DFT results

formula, symmetry, case, functional, remark, result, experiment
Sr4SbAsO, I4mm, -, r²SCAN + spin-orbit coupling, -, "undoped conductivity over relaxation time (a, 900 K) 0.0015 ×10¹⁸ per Ω m s; undoped conductivity over relaxation time (c, 900 K) 0.00027 ×10¹⁸ per Ω m s", -
"dimolybdenum carbide (111)/disilicon dinitride oxide (110), coincidence cell 2", -, -, r²SCAN+rVV10, this method failed a lab check: work of separation, work of separation 2.51 J/m², -
LiBiSe2, Fd-3m, -, DFT-r2SCAN, -, bulk modulus 40 GPa, -
Sr2Pd2Bi3, -, "(100) thin film, ca. 11 Å thick, in the ordered crystal's own setting, outermost Bi sites occupied by As", DFT-HSE06, -, calculated band gap 0.00 eV, -
AuGe4, Ccce, -, DFT-HSE06, -, volume 18.9 Å³ per atom, -
AcMoN3, C2/c, -, DFT-r2SCAN, -, volume 17.4 Å³ per atom, -
Hf2CBi2, R-3m, -, r²SCAN+rVV10, -, nearest neighbours (Hf–C) 2.29 Å; nearest neighbours (Hf–Bi) 3.15 Å, -
PdPtOCl2, C2/c, -, DFT-r2SCAN, -, calculated band gap 0.96 eV, -
double perovskite Sr2EuSbO6, -, -, DFT-r2SCAN, without LO-TO splitting, highest zone-center phonon frequency 715 cm⁻¹, -
neodymium monosulfide (100)/SmSF(001), -, -, r²SCAN+rVV10, this method failed a lab check: work of separation, work of separation 0.966 J/m², -
La3CoPd, P2_1/c, -, DFT-r2SCAN, -, formation energy -0.30 eV per atom, -
Rb2Pb2Si2O7, P-3m1, -, r²SCAN shifted to the HSE06 gap, -, onset of direct absorption at 1 per μm 4.48 eV; calculated onset above band gap 0.10 eV; onset of direct absorption at 10 per μm 4.60 eV; direct absorption at 589 nm 0.00 per μm; efficiency of an ideal solar cell 0.5 μm thick by direct absorption 0.0 %, -
La4Ag5Sb7, I-42m, -, r²SCAN+rVV10, -, calculated band gap with spin-orbit coupling 0.00 eV, -
Bi4As2S3, P-3m1, -, HSE06+D3, -, density 7.86 g/cm³, -
Ag6UF12, R-3, -, DFT-r2SCAN, -, site moments (Ag) 0.11 μB; site moments (U) 0.89 μB, -
ordered Sn0.5Ge0.5Se2, P-42c, evaluated at temperature T = 600 K, r²SCAN+rVV10, -, median free path (heat carriers) 10 nm; median speed (heat carriers) 1.5 km/s; median lifetime (heat carriers) 5.8 ps, -
HfSnO4, Cmmm, -, DFT-r2SCAN, -, density 8.09 g/cm³; energy above competing phases 26 meV/atom; cohesive energy 6.31 eV/atom, -
C10H6AgNO2, P-1, -, r²SCAN+rVV10, -, mean electron effective mass 4.00 electron masses, -
CaFeIrP2, I-4m2, -, DFT-r2SCAN, -, states at Fermi level with spin-orbit coupling 0.58 per eV per atom; cohesive energy with spin-orbit coupling 4.77 eV/atom, -
La3Pt2AgIn3, P-62m, -, DFT-r2SCAN, -, calculated band gap 0.00 eV, -
Li2Pt(IO3)6, P3, platinum self-interstitial (Pt_i), DFT-HSE06, further charges may be stable, transition level above valence band (+4/+3) 0.72 eV; transition level below conduction band (+4/+3) 2.81 eV; transition level above valence band (+3/+2) 0.93 eV; transition level below conduction band (+3/+2) 2.61 eV; transition level above valence band (+2/+1) 2.07 eV; transition level below conduction band (+2/+1) 1.47 eV, -
Sc5IrAl4, P4/mmm, -, DFT-r2SCAN, -, interband ε2 (3 eV) 14; interband ε2 (5 eV) 7.9, -
beta-MgCl2, P-3m1, -, HSE06+D3, -, volume 21.4 Å³ per atom, volume 22.68 Å³/atom (diffraction)
Y2RhSi3, Fmmm, -, DFT-r2SCAN, -, mean Bader basin volume (Y) 15.2 Å³; mean Bader basin volume (Rh) 24.2 Å³; mean Bader basin volume (Si) 20.3 Å³, -
molybdenum(110) on top of tetragonal barium titanate (100), -, -, r²SCAN+rVV10 with HSE06 band edges, this method failed a lab check: a barrier's change between two metals on one substrate, electron barrier 0.20 eV; hole barrier 3.08 eV, -
Ti2InC MAX phase, -, -, HSE06 + spin-orbit coupling, -, undoped Seebeck coefficient (600 K) 12 μV/K; undoped Seebeck coefficient (900 K) 16 μV/K, -
YRuCu, Imma, -, G0W0 from r²SCAN, -, lifetime of electrons at 2 eV by G0W0 5.5 fs; inelastic mean free path of electrons at 2 eV by G0W0 1.5 nm; inelastic mean free path of electrons at 5 eV by G0W0 0.63 nm; lifetime of holes at 2 eV by G0W0 5.9 fs; inelastic mean free path of holes at 2 eV by G0W0 1.6 nm, -
Ba2NiSi3, Fmmm, -, DFT-r2SCAN, -, "electrons per atom (filled shells, Ba 5p) 6.0; band centre from the Fermi level (filled shells, Ba 5p) -13.45 eV; electrons per atom (filled shells, Ni 3d) 9.0; band centre from the Fermi level (filled shells, Ni 3d) -1.53 eV; electrons per atom (filled shells, Si 3p) 3.4; band centre from the Fermi level (filled shells, Si 3p) -2.51 eV", -
BaAg2SnSe4, Ama2, -, DFT-HSE06, -, calculated band gap 1.58 eV, "BaAg2SnSe4 (orthorhombic, I222): band gap 1.42 eV"
K2ThTeO6, Fm-3m, -, DFT-r2SCAN, -, mean on site force constant (K) 44 N/m; mean on site force constant (Th) 346 N/m; mean on site force constant (Te) 710 N/m; mean on site force constant (O) 186 N/m, -
YBi2InO6, P21/c, -, r²SCAN shifted to the HSE06 gap + spin-orbit coupling, -, refractive index at 589 nm (along b) 2.38; refractive index at 589 nm (at 48° from c) 2.42; refractive index at 589 nm (at 13° from a) 2.46, -
VP4, C2/c, -, DFT-r2SCAN, -, Curie Weiss temperature -1040 K, -